DFT results

the study of doping limits (r2SCAN, against HSE06's band edges) run on Sm2HgO4 in C2/m finished: n-type dopability limit below the conduction-band minimum (CBM) = 0.79 eV, p-type Fermi-level pinning energy above the valence-band maximum = 1.02 eV
HSE06 run on LiSmEu2O4 in Pnma (remark: 4f levels left out) finished: calculated minimum direct band gap = 0.81 eV
r²SCAN run on strontium calcium tantalum oxide Sr₂CaTaO₆ in P2₁/c finished: K_0 = 116 GPa
r²SCAN run on BaAu₁₀Al₂ intermetallic in Fmmm finished: small-sphere absorption in water over the 400–700 nm range = 21 μm²/μm³, small-sphere absorption in water over the 700–1350 nm range = 3.5 μm²/μm³
r²SCAN run on cobalt niobium oxide CoNb₂O₆ in C2/m finished: volume per atom = 12 Å^3/atom [measured: CoNb2O6 (Pbcn): volume = 11.32 Å³/atom (diffraction)]
GW (G₀W₀@PBEsol) run on gallium aluminum nitride GaAl₂N₃ in I-4m2, biaxial ε_∥ = -3%, (001) plane finished: calculated energy band gap = 4.4 eV [measured: GaAl2N3 (alloy, P63mc): band gap = 4.87 eV (film, optical transmittance and reflectance)]
BEEF-vdW run on CdCl2-type NiCl₂ finished: volume per atom = 22 Å^3/atom [measured: volume = 20.31 Å³/atom (diffraction)]
r²SCAN run on Hf₃GeO₈ in I-42m finished: electron polaron level below the CBM = 2.46 eV, self-trapping energy of the electron polaron = 0.90 eV, E_CBM − E_level for an electron self-trapped on hafnium = 0.00 eV
r2SCAN+U run on potassium neptunium fluoride K₂NpF₆ in Immm finished: E_hull = 0.0 meV/atom, crystallographic density D_x = 4.67 g/cc
r²SCAN run on CdZn₄SeTe₄ in Imm2, (100) slab, 4.3 Å thick finished: E_surf = 0.3 J/m2
r²SCAN run on Ca₂AgZn₃ intermetallic in Cm finished: plasma energy = 4.19 eV, v_F,rms = 5.04 ×10⁵ m/s, bulk resistivity × electron mean free path = 15.7 ×10⁻¹⁶ Ω m², plasma frequency along the direction where it is lowest = 3.70 eV, largest principal plasma frequency = 4.83 eV, ρλ product along the best axis = 13.5 ×10⁻¹⁶ Ω m²
r²SCAN run on Hf5Ti5Si6 in Amm2 finished: Fermi-level density of states g(E_F) in the presence of SOC = 0.42 per eV per atom, binding energy per atom relative to free atoms (SOC included) = 5.93 eV atom⁻¹
r2SCAN+rVV10 run on C6H10N3O6PZn in P-1 finished: m*_DOS (electrons) = 7.3 m₀, N_C (300 K) = 4.9e+20 per cm³, energy difference between the first and second conduction bands = 0.00 eV, hole eff. mass = 22 m₀, hole density-of-states effective mass = 14 m₀, effective density of states in the valence band at 300 K = 1.3e+21 per cm³
r2SCAN+U+rVV10 run on CsRbCo2Cl8 in P-1 finished: splitting between the top valence band and the next same-spin band = 0.00 eV
r2SCANh run on cation-ordered rock-salt Li₃NbO₄, Al substituting for Nb (Al(Nb)), 1 out of 4 finished: calculated maximum gap around the Fermi energy = 3.311 eV, calculated energy gap between occupied and unoccupied states = 1.665 eV, net μ_spin per cell = 2 μB, maximum spin magnetic moment on a single atom = 0.584 μB
r2SCAN with HSE06 band edges run on silver cobalt oxide AgCoO₂ in P6₃/mmc, Li substituting for Ag (Li(Ag)), Wyckoff position 2a at (0, 0, 0), chemical potentials most favourable to the defect finished: charge-state 0 formation energy (E_F at the VB maximum) = 1.32 eV
rMS-RPBEl run on ScIr₂Pb intermetallic in Fm-3m finished: magnetic moment = 0.2 μB/atom
HSE06 run on manganese sulfide MnS₂ in P-3m1 finished: magnetic moment = 1.0 μB/atom
r²SCAN run on magnesium platinum arsenide Mg₂Pt₈As in P4/mmm finished: volume per atom = 16 Å^3/atom
revPBE+D3 run on titanium nitride TiN finished: elastic constant C33 = 683 GPa, elastic constant C44 = 171 GPa, elastic constant C66 = 171 GPa [measured: C44 = 163 GPa (cubic)]
r²SCAN run on yttrium scandium indium nitride YSc₂In₂N₅ in Cm, +4.5% equibiaxial strain in (001), other strain components zero finished: average electronic part of the relative permittivity = 8.891, long-wavelength index of refraction (isotropic average) = 2.982
r²SCAN run on strontium palladium scandium oxide Sr₂PdScO₆ in P2₁/c finished: (ρλ)_max (worst transport axis) = 39.4 ×10⁻¹⁶ Ω m², charge-current spin polarization P_j = -100 %
r²SCAN run on lead titanium oxide PbTiO₃ in Amm2 finished: volume per atom = 13 Å^3/atom [measured: PbTiO3 (P4mm): volume = 12.66 Å³/atom (90 K, diffraction)]
r²SCAN run on ytterbium osmium silicide YbOs₂Si₂ in I4/mmm, (103) slab, top layer Os, then Si finished: local moment on the ytterbium atoms nearest the surface = 0.28 μB